Computed values

| Compound | Space group | Case | Theory | Result | observed |
|---|---|---|---|---|---|
| Rb2VAs2 | Ibam | - | r2SCAN+rVV10 | shortest V–As distance 2.41 angstrom; shortest Rb–As distance 3.47 angstrom | - |
| Pd6InAl | P4/mmm | - | r2SCAN | worst-axis ρ0λ 10.6 ×10⁻¹⁶ Ω m² | - |
| ordered CuGa1.5Al0.5 | P-4m2 | - | r2SCAN | 3d orbital population per Cu atom (occupied states) 9.6; EF-referenced center of mass of the occupied Cu 3d partial DOS -4.13 eV; 4s orbital population per Ga atom (occupied states) 1.2; EF-referenced center of mass of the occupied Ga 4s partial DOS -6.55 eV; 4p orbital population per Ga atom (occupied states) 2.2; EF-referenced center of mass of the occupied Ga 4p partial DOS -3.73 eV | - |
| pyrochlore neodymium zirconium oxide | - | - | r2SCAN | max. phonon frequency 763 cm-1; average phonon frequency 319 cm-1; Debye temperature θD from the average phonon frequency 611 K; largest gap in the vibrational density of states (VDOS) 91 cm-1; zero-point energy (ZPE) 59.2 meV atom⁻¹; specific isochoric heat capacity cv at T = 298 K 0.377 kJ/(kg K) | Debye temperature 514 K (pyrochlore, powder, calorimetric, heat capacity) |
| clinopyroxene SrCoGe2O6 | - | - | PET-OMat-S (machine-learned potential) | lowest zone-centre optic mode frequency (negative when imaginary) 72.30 cm-1 | - |
| La3BiO7 | Cmcm | electrons as charge carriers | r2SCAN+SOC | 300 K Seebeck coefficient when doped to 1e+18 carriers per cubic centimeter -457 μV K⁻¹; 300 K Seebeck coefficient when doped to 1e+19 carriers per cubic centimeter -263 μV K⁻¹; 300 K Seebeck coefficient when doped to 1e+20 carriers per cubic centimeter -100 μV K⁻¹; 300 K Seebeck coefficient when doped to 1e+21 carriers per cubic centimeter -27 μV K⁻¹ | - |
| Y2GaSn | Amm2 | - | r2SCAN | Drude plasma frequency 3.40 eV; vF,rms 4.14 ×10⁵ m/s; resistivity–mean free path product (ρλ) 18.7 ×10⁻¹⁶ Ω m²; lowest plasma frequency ωp 1.97 eV; largest principal value of ωp 4.72 eV; ρ × λ (best axis) 9.77 ×10⁻¹⁶ Ω m² | - |
| Mg2CdSe3 | Cc | Se antisite on the Cd site | r2SCAN+rVV10 with HSE06 band edges | E(+1/+2) - E_VBM 0.34 eV; E_CBM - E(+1/+2) 2.55 eV; E(0/+1) - E_VBM 0.85 eV; E_CBM - E(0/+1) 2.04 eV; E(−1/0) - E_VBM 2.15 eV; E_CBM - E(−1/0) 0.74 eV | - |
| Ta3Ru | P4/mmm | - | PBEsol | elastic stiffness constant C13 177.0 GPa; elastic stiffness constant C33 352.4 GPa; elastic stiffness constant C44 113.6 GPa; isotropic Poisson ratio (VRH) 0.325; speed of sound (longitudinal, polycrystalline) 4.809 km/s; vt (polycrystal) 2.449 km/s | - |
| ordered PdNi2Zn2.5Cd0.5 | I4/mmm | - | SevenNet-0 (machine-learned potential) | B0 135 GPa | - |
| Ba2Bi3 | Immm | - | r2SCAN | DOS near EF (about ±0.2 eV) 0.430 states/eV per atom | - |
| Pt3S8 | R-3 | - | vdW-DF2 | formation energy from the elements -0.38 eV atom⁻¹ | - |
| VMn3Ni12 | P4/mmm | - | r2SCAN | average Bader charge of V 1.16 e; average Bader charge of Mn 0.69 e; average Bader charge of Ni -0.27 e | - |
| Cu6Zn3As4S12 | R3 | (10-11) surface, ending in Zn over As (out of AsS), S (out of ZnS) and AsS | r2SCAN | workfunction 4.69 eV | - |
| L21 TiCo2Ge | - | on the lattice of TiCo2Si | r2SCAN | lowest zone-centre optic mode frequency (negative when imaginary) 241.5 cm-1 | - |
| Ce5Ir4 | Pnma | - | r2SCAN | Fermi-level density of states 1.56 per eV per atom | - |